crystal; space group; system; theory; remark; result; experiment
AgCuCdSiSe4; I-4; -; DFT-HSE06; -; atomic volume 24 Å³/atom; -
IrSi on ZnS(110); -; -; r2SCAN with HSE06 band edges; "this method failed a lab check: a barrier's change between two contacts on one III–V crystal; this method failed a lab check: a barrier's change between two nitrides or other such compounds on Si or Ge"; "n-SBH 1.66 eV; p-SBH 1.70 eV"; -
As2 Eu2 O8 Sr1; R-3m, rhombohedral; -; DFT-r2SCAN; -; μ0M 0.91 T; -
r-BN; R3m; -2% uniaxial strain along [11-20]; r2SCAN+rVV10; -; lowest Γ-point phonon frequency excluding acoustic modes (imaginary reported as negative) 757.6 cm⁻¹; -
Ag3 Ga3 Mg10; P-62m, hexagonal; -; DFT-r2SCAN; -; "interband imaginary permittivity ε″ at 0.5 eV 107; interband imaginary permittivity ε″ at 0.75 eV 100; interband imaginary permittivity ε″ at 1 eV 78; interband imaginary permittivity ε″ at 1.25 eV 59; interband imaginary permittivity ε″ at 1.5 eV 48; interband imaginary permittivity ε″ at 2 eV 22"; -
CoPd2Sn4; R-3m; -; DFT-r2SCAN; -; "Vzz(Co) -2.88 ×10²¹ V/m²; EFG asymmetry parameter η at the Co site 0.13; Co quadrupolar coupling constant CQ (absolute value) 29.2 MHz; highest NQR transition frequency for Co 6.26 MHz; Vzz(Pd) -4.80 ×10²¹ V/m²; EFG asymmetry parameter η at the Pd site 0.03"; -
Cl3 I1 Ti1; P21/m, monoclinic; -; r2SCAN+rVV10; -; "effective mass of electrons at an angle of 8° to the crystallographic c axis 3.8 m₀; effective mass of electrons along the crystallographic b axis 6.6 m₀; CB effective mass me* at 8° from the a* direction 7.5 m₀"; -
Ca1 Li1 Pb1; I4/mmm, tetragonal; -; PET-OMAD-S (machine-learned potential); -; lowest Γ-point phonon frequency excluding acoustic modes (imaginary reported as negative) 46.20 cm⁻¹; -
Ca3 Rh4 Si4; I-43m, cubic; -; DFT-r2SCAN; -; "N_3d(EF) of Ca in states/(eV·Ca atom) 0.26; N_4d(EF) of Rh in states/(eV·Rh atom) 0.31; N_3p(EF) of Si in states/(eV·Si atom) 0.32"; -
zinc-blende ZnS; F-43m, cubic; [001] axis strained uniaxially by +1%; r2SCAN+D4; -; atomic volume 19 Å³/atom; unstrained ZnS (F-43m): volume 19.84 Å³/atom (diffraction)
Ca1 La2 Se3; Immm, orthorhombic; -; DFT-HSE06; -; theoretical electronic band gap 0.0 eV; -
amorphous In73Ga27 oxide; -; -; r2SCAN+rVV10; a learned potential made the glass; "density 6.431 g/cm^3; Young's modulus E 102 GPa; average cation CN 5.28; average bond length d_avg 2.089 Å; per-atom formation energy -1.83 eV atom⁻¹"; -
Nb4 S8 Zn1; F-43m, cubic; -; r2SCAN+rVV10; -; atomic volume 19 Å³/atom; -
C14 Fe6 La7 Li1; Amm2, orthorhombic; double counting: fixed, bands: r2scan, kelvin: 600; r2SCAN+DMFT at 600 K with a fixed double counting, paramagnetic; -; "DMFT gap in the paramagnetic phase 0.0 eV; maximum persistent local magnetic moment along one axis in the paramagnetic state (DMFT) 0.58 μB; largest instantaneous local magnetic moment along one axis from DMFT 1.85 μB"; -
Ca3Ni7Zn2; R-3m; -; DFT-r2SCAN; -; "elastic constant C11 166 GPa; elastic constant C12 75.2 GPa; elastic constant C13 71.3 GPa; elastic constant C33 198 GPa; elastic constant C44 44.9 GPa; elastic constant C14 8.3 GPa"; -
In6 Mg1 Sr1; Amm2, orthorhombic; -; DFT-r2SCAN; -; "interband imaginary permittivity ε″ at 0.5 eV 135; interband imaginary permittivity ε″ at 0.75 eV 82; interband imaginary permittivity ε″ at 1 eV 66; interband imaginary permittivity ε″ at 1.25 eV 47; interband imaginary permittivity ε″ at 1.5 eV 35; interband imaginary permittivity ε″ at 2 eV 20"; -
Cu1 Mo1 Ni2; Fm-3m, cubic; -; DFT-r2SCAN; -; "density 9.60 g/cm^3; energy above the convex hull of competing phases 171 meV atom⁻¹; energy of cohesion 4.57 eV atom⁻¹; density of states at the Fermi level 0.93 per eV per atom"; -
K1 Li1 O4 Se1; Imm2, orthorhombic; -; r2SCAN+D3(BJ)-ATM; -; electron effective mass m* 0.63 m₀; -
cubic SrF2(110)/orthorhombic CsPbBr3(010) junction; -; -; r2SCAN+rVV10 with HSE06 band edges; -; "valence-band edge of SrF2 above that of CsPbBr3 -4.38 eV; conduction-band edge of SrF2 above that of CsPbBr3 3.02 eV"; -
beta-Si3N4; P63/m; B on Si's site next to C on Si's site; DFT-HSE06; "some electrons of B_Si–C_Si(-4) may be the host's own; B_Si–C_Si(-4) may not be converged; C_Si(-4) can rearrange into a lower defect; some electrons of C_Si(-4) may be the host's own; C_Si(-4) may not be converged"; association energy (energy released on pairing) for Fermi energy at the conduction band edge -1.08 eV; -
Cu1 Hf1 Pd1 Pt1; I-4m2, tetragonal; (001) biaxial strain, ε = +2.4%; rMS-RPBEl; -; "density of electronic states g(E) within roughly 0.2 eV on either side of the Fermi level 0.368 states/eV per atom; mean carrier speed at the Fermi energy 5.608 10⁵ m/s; average in-plane normal stress (+ tensile, − compressive) 5.036 GPa"; -
Ag2 As1 Na4 P1; Amm2, orthorhombic; -; DFT-r2SCAN; -; "electron DOS effective mass 0.53 m₀; effective conduction band density of states (300 K) 9.7e+18 cm^-3; E_CB2 − E_CB1 0.13 eV; valence-band hole effective mass 0.65 m₀; effective hole mass for density of states calculations 0.98 m₀; effective valence band density of states (300 K) 2.4e+19 cm^-3"; -
Rb2BaPu3O12; R-3m; -; r2SCAN shifted to the HSE06 gap; -; "static index of refraction (electronic only) 2.07; ε_inf 4.28; refractive index at 589 nm 2.19; static electronic birefringence 0.079; birefringence (λ = 589 nm) 0.187; Abbe value 8.3"; -
Ba1 Br6 Na2 Sr1; R3, rhombohedral; -; r2SCAN with spin–orbit coupling; -; "valence-band spin splitting 0.00 meV; SOC-induced conduction-band spin splitting 0.00 meV"; -